DFT results

At the r²SCAN+rVV10 level, Ru(CO)3(BF4)2·3H2O [R-3] shows a c-axis hole effective mass of 19 m_e.
According to r²SCAN+rVV10, Cs2EuBr4 [I4/mmm] has an effective density of states at the valence band edge at 300 K of 1.9e+21 per cm³ and an E(VB) − E(VB−1) in the spin channel of the valence-band maximum of 0.00 eV.
According to r²SCAN+U+rVV10 shifted to the HSE06 gap, RhMn2O6 [P-31m] has a refractive index in the long-wavelength limit of 2.75, an electronic dielectric constant of 7.54, a RI at 589 nm of 2.81, a Δn (long-wavelength limit) of 0.634, a Δn at 589 nm of 0.477 and a direct absorption edge (α = 1 μm⁻¹) of 1.43 eV.
At the DFT-r2SCAN level, Zn2Cu3Sr3 [Cmcm] shows a CIELAB lightness L* of 84, a redness (a*) of -1, a yellowness (b*) of 6 and a C*ab of 6.
At the DFT-r2SCAN level, Zn3Y3Si2 [Cmcm] shows an average volume per atom of 20.8 Å³/atom.
According to DFT-HSE06, N_Si–H_i in elemental silicon has a pairing energy (N_Si^-1 + H_i^+1 -> (N_Si-H_i)^0, positive if bound) of 2.42 eV.
According to r²SCAN+U, V2Co2MgO8 [C2/m] (at 600 K) has a κL,a of 3.8 W m⁻¹ K⁻¹, a κL,b of 3.4 W m⁻¹ K⁻¹ and a phonon thermal conductivity parallel to c of 4.0 W m⁻¹ K⁻¹.
At the rMS-RPBEl level, ZnMgO2 [P4/nmm] (+3% uniaxial strain along [100], other dimensions held) shows a total energy per atom referenced to zero strain of 8.578 meV per atom and a uniaxial stress σ (positive in tension) of 8.668 GPa.
According to DFT-r2SCAN, Ga3PdNi4La2 [P-4m2] has a size of the Pd NMR quadrupolar coupling CQ of 20.6 MHz and a maximum palladium nuclear quadrupole resonance (NQR) frequency of 6.17 MHz.
According to r²SCAN+rVV10, C11H10CdN2O5 [P-1] has a bulk elastic modulus of 19 GPa.
According to r²SCAN+rVV10, Cmcm Pd3Te2 (010) on top of I-42d SiO2 (001) has a minimum interfacial distance of 2.03 Å and an interface dipole potential of -2.73 eV.
According to TASK, In2Mg2Se5 [P-3m1] has a calculated VBM–CBM gap of 1.72 eV.
According to DFT-r2SCAN, V_Si^0 in Pd2LaSi2 [I4/mmm] (Si-rich) has an E_f (unrelaxed) of 2.40 eV and a net magnetic moment change Δμ of 0.0 Bohr magnetons.
According to HSE06 + spin-orbit coupling, Sr5Ca3Si4 [Pm] has an undoped electrical conductivity over relaxation time at 600 K of 0.0021 ×10¹⁸ per Ω m s and an undoped electrical conductivity over relaxation time at 900 K of 0.055 ×10¹⁸ per Ω m s.
At the r²SCAN+rVV10 level, amorphous As–Te–Se (32 at.% As, 29 at.% Te and 39 at.% Se) (remark: a learned potential made the glass) shows an ε∞ of 11.4 and a relative permittivity εr (static) of 18.6.
At the LAK level, potassium monoferrite [Pbca] shows a unit cell dimension a of 5.608 Å, a b-axis lattice constant of 11.262 Å and a unit-cell parameter c of 15.916 Å. Experimentally, it has a = 5.6, b = 11.26, c = 15.941 Å (320 K, neutron powder diffraction, on the paper's own axes).
At the PBEsol+DMFT at 600 K with a fixed double counting, paramagnetic level, Pd7Ni3 [C2/m] shows an energy gap from paramagnetic DMFT of 0.0 eV, an instantaneous on-site magnetic moment m_inst (DMFT) of 1.067 Bohr magnetons and a long-time local moment from DMFT of 0.75 Bohr magnetons.
At the Meep, on r²SCAN level, FeY3Ge3 [C2/m] shows an ER of the wire-grid polarizer (WGP) at 365 nm of 28.4 dB and a transmission of the wire grid at 365 nm of 65 %.
According to DFT-r2SCAN, AuCoV6 [Pm-3] has an absolute local spin moment on Co including SOC of 1.03 Bohr magnetons and a net spin magnetic moment including spin–orbit interaction of 0.55 μB per formula unit.
According to SevenNet-0 (machine-learned potential), RuNiIr [I4mm] has a bulk elastic modulus of 316 GPa.
At the DFT-r2SCAN level, Ba4Au3Ga [Pmm2] shows a formation energy per atom of -0.68 eV per atom.
At the DFT-r2SCAN level, Zr8C4N3 [C2/m] shows a specific surface energy of the easiest face in its most favourable termination of 1.65 J m⁻².
According to HSE06+D3, Cs2CdPb [Cmcm] has a formation energy per atom of -0.19 eV per atom.
According to DFT-r2SCAN, γ′-AlCu3 (at 600 K) (remark: metallic, and in good metals electrons carry most of the heat; by r2SCAN, their part is 170 W/(m K) at 300 K; the lattice part leaves out scattering by electrons, so may be too high) has a κL,a of 3.3 W m⁻¹ K⁻¹, a κL,b of 3.5 W m⁻¹ K⁻¹ and a phonon thermal conductivity parallel to c of 3.1 W m⁻¹ K⁻¹.
At the DFT-r2SCAN level, Ir3Sr [R-3m] shows a ρλ product along the least favorable axis of 18.1 ×10⁻¹⁶ Ω m².
At the r²SCAN+U level, K3PuO4(OH)2·2H2O [P21/c] shows an absolute local spin moment on Pu including SOC of 0.96 Bohr magnetons and a net spin magnetic moment including spin–orbit interaction of 0.95 μB per formula unit.
According to DFT-r2SCAN, SnAlZn2Sr [I4mm] has a C_abs/V of a small sphere in water (400–700 nm) of 11 μm²/μm³ and a C_abs/V of a small sphere in water (700–1350 nm) of 6.4 μm²/μm³.
At the DFT-r2SCAN level, MgB2C2 [Cmce] (at 300 K) shows a third- to second-order force ratio F3/F2 in percent at classical thermal displacements of 10, a 100 × τ_4ph⁻¹/τ_total⁻¹ for heat-carrying modes of 3 and an off-diagonal contribution to lattice thermal conductivity in percent of 7.
At the DFT-r2SCAN level, PtSrSb [P-6m2] shows a temperature coefficient of resistivity at 300 K of 0.34 % per K, a specific electrical resistance at 77 K of 5.6 μΩ cm, a 8 nm wire resistivity at 300 K along the best of three axes of 28 μΩ cm, an electronic mean free path λ at T = 300 K weighted by contribution to the current of 6.4 nm, a transport relaxation time τtr (Drude model, 300 K) of 8.4 fs and an electronic thermal conductivity from the Wiedemann–Franz law at 300 K of 29 W m⁻¹ K⁻¹.
At the r²SCAN+rVV10 level, Sr2MnSb2 [Pnma] shows a total magnetic moment per atom of 0.00 Bohr magnetons per atom.
According to DFT-r2SCAN, SnAlLa [P-6m2] has a CIELAB lightness L* of 73, a redness (a*) of 3, a yellowness (b*) of 2 and a C*ab of 4.
According to r²SCAN+rVV10, Pm-3m TiTc (110) on top of P4/nmm CaHI (001) (remark: this method failed a lab check: work of separation) has a work of separation W_sep of 0.52 J m⁻².